Calculated properties

Al3ScY2 (P4/mmm)
functional: r2SCAN
mean atomic volume: 22 Å3/atom

Ga7AsN8 (Cm)
functional: r2SCAN+rVV10
mean atomic volume: 12 Å3/atom

Pt9CrHf2 (P4/mmm)
functional: r2SCAN
mean atomic volume: 16 Å3/atom

MgSiAsP (I212121)
functional: r2SCAN
mean atomic volume: 22 Å3/atom

W3Ge (Pm-3n)
functional: SevenNet-l3i5 (machine-learned potential)
mean atomic volume: 16 Å3/atom

C15 Al2Ca
functional: PET-OMat (a learned potential that was trained on PBE), at its own relaxed structure and not DFT's
mean atomic volume: 21 Å3/atom
measured: volume 21.49 Å³/atom (diffraction)

MgAgGa2 (C2/c)
functional: r2SCAN
mean atomic volume: 19 Å3/atom

TiZr3SSe7 (P3m1)
functional: LDA
mean atomic volume: 22 Å3/atom

CdLiI3 (C2/m)
functional: r2SCAN+rVV10
mean atomic volume: 37 Å3/atom

SrAgScSe2S (Cmcm)
functional: r2SCAN
mean atomic volume: 23 Å3/atom

Sn5GeSi3C3 (Cm)
functional: CHGNet 0.3.0 (machine-learned potential)
mean atomic volume: 20 Å3/atom

BaAsN (P-6m2)
functional: r2SCAN+rVV10
mean atomic volume: 26 Å3/atom